DFT results

tetragonal Hf2Zr8CuAu (I4/mmm) | SevenNet-0 (machine-learned potential) | volume 21.7 Å³/atom
zircon-type YAsO4 | r2SCAN meta-GGA | volume 13.1 Å³/atom; vs experiment: volume = 12.40 Å³/atom (diffraction)
orthorhombic NaNd(CO3)2 (Pmc21) | r²SCAN+rVV10 | volume 11.3 Å³/atom
MnRu3Si4 (P21) | r2SCAN meta-GGA | volume 12.9 Å³/atom
Hf3AlB8 (P6/mmm) | r2SCAN meta-GGA | volume 9.6 Å³/atom
tetragonal SnGe2SiTe8 (P-4) | PET-OMat-S (machine-learned potential) (remark: doubtful: it relaxed to a cell whose proportions differ from the given one's by over 8%) | volume 38.1 Å³/atom
tetragonal Mo2Au (I4/mmm), under 10 GPa pressure | DFT (PBEsol) | volume 15.2 Å³/atom
Mg3YTe4 (Cmmm) | SCAN | volume 27.5 Å³/atom